When Cu2CaSb2 (P-3m1, #164) is calculated with PBEsol, the lowest optical phonon at the zone centre (negative if imaginary) is 29.76 cm⁻¹.
We ran PET-MAD-S 1.6 (machine-learned potential) on NbTaC2 (P-6m2, #187) and found that its lowest optical phonon at the zone centre (negative if imaginary) is 188.5 cm⁻¹.
When gamma-AlTi (8 GPa) is calculated with PET-OMat-S (machine-learned potential), the lowest optical phonon at the zone centre (negative if imaginary) is 300.7 cm⁻¹.
We ran PBEsol on PtHfSi (F-43m, #216) and found that its lowest optical phonon at the zone centre (negative if imaginary) is 182.9 cm⁻¹, its mean electronic relative permittivity is 15.28, its long-wavelength refractive index (mean over directions) is 3.909 and its birefringence (extraordinary less ordinary index) is 0.000.
When wurtzite BP (1.5 GPa) is calculated with PET-OMat-S+D3(BJ) (machine-learned potential), the lowest optical phonon at the zone centre (negative if imaginary) is 209.9 cm⁻¹, the mean lattice thermal conductivity at 300 K is 445.5 W/(m K), the lattice thermal conductivity across the c axis at 300 K is 470.8 W/(m K), the lattice thermal conductivity along the c axis at 300 K is 394.8 W/(m K) and the mean lattice thermal conductivity at 300 K with a single isotope of each element is 491.5 W/(m K). Measurements on BP (F-43m) at ambient pressure find a thermal conductivity of 350 W/(m K) (300 K) and a thermal conductivity of 490 W/(m K) (295 K, time-domain thermoreflectance). Measurements on BP (zincblende, F-43m) at ambient pressure find a thermal conductivity of 4.6 W/(cm K).
We ran PET-OMAD-S (machine-learned potential) on InB2P3 (I-4m2) and found that its lowest optical phonon at the zone centre (negative if imaginary) is 97.74 cm⁻¹.
When AlScN2 (P-4m2, #115) (-2.4% biaxial strain in (001), no Poisson relaxation) is calculated with PET-MAD-S 1.6+D3(BJ) (machine-learned potential), the lowest optical phonon at the zone centre (negative if imaginary) is 277.2 cm⁻¹.
We ran PBEsol on Rb2PtC2 (P-3m1) (-1.5% biaxial strain in the (0001) plane) and found that its lowest optical phonon at the zone centre (negative if imaginary) is 39.44 cm⁻¹, its mean lattice thermal conductivity at 300 K is 7.574 W/(m K), its lattice thermal conductivity across the c axis at 300 K is 1.636 W/(m K), its lattice thermal conductivity along the c axis at 300 K is 19.45 W/(m K) and its mean lattice thermal conductivity at 300 K with a single isotope of each element is 7.639 W/(m K).
We ran PBEsol on TaInSr2O6 (I4/m, #87) and found that its lowest optical phonon at the zone centre (negative if imaginary) is -79.22 cm⁻¹.
When Be2C (Fm-3m) is calculated with PBEsol, the lowest optical phonon at the zone centre (negative if imaginary) is 658.4 cm⁻¹, the mean lattice thermal conductivity at 300 K is 112.1 W/(m K) and the mean lattice thermal conductivity at 300 K with a single isotope of each element is 113.6 W/(m K). When Be2C (Fm-3m) is measured, the thermal conductivity is 21 W/(m K) (CaF2 type).
When anti-CdCl2-type Cs2O (+2.4% biaxial strain in (0001), no Poisson relaxation) is calculated with r2SCAN+D3(BJ), the lowest optical phonon at the zone centre (negative if imaginary) is 51.81 cm⁻¹, the mean electronic relative permittivity is 3.977 and the long-wavelength refractive index (mean over directions) is 1.994.
We ran PET-OMAD-S (machine-learned potential) on Zn3Na (Pm-3m, #221) and found that its lowest optical phonon at the zone centre (negative if imaginary) is 67.80 cm⁻¹.